Task: estimate the SevenNet-0 (machine-learned potential) result for Pb2Cd2S3Te (Pm) (ε_[010] = +1.5%, uniaxial).
Answer: volume per atom 31.8 Å3/atom

Q: What does DFT-LDA give for antiperovskite Ba3SnO (Pm-3m)?
A: The volume per atom is 30.3 Å3/atom.
Measurements on it find a volume of 32.34 Å³/atom (diffraction).